Computed values

With r2SCAN+rVV10, we obtain for alpha-elemental tin (space group No. 227) (+1.2% biaxial strain in the (111) plane) a V/N of 35.5 Å³ per atom. In the lab, unstrained Sn (Fd-3m) shows a volume of 34.19 Å³/atom (diffraction).

With DFT-r2SCAN, we obtain for CsCl-type TlY a V/N of 27.0 Å³ per atom. In experiments on it, the volume is 26.39 Å³/atom (diffraction).

With PET-OMAD-S+D3(BJ) (machine-learned potential), we obtain for Zn2CaAs2 (space group No. 164) a V/N of 19.4 Å³ per atom. Experiment gives Zn2CaAs2 (P-3m1) a volume of 21.03 Å³/atom (diffraction).

With r2SCAN+rVV10, we obtain for RbICl4 (space group No. 15) a V/N of 30.5 Å³ per atom.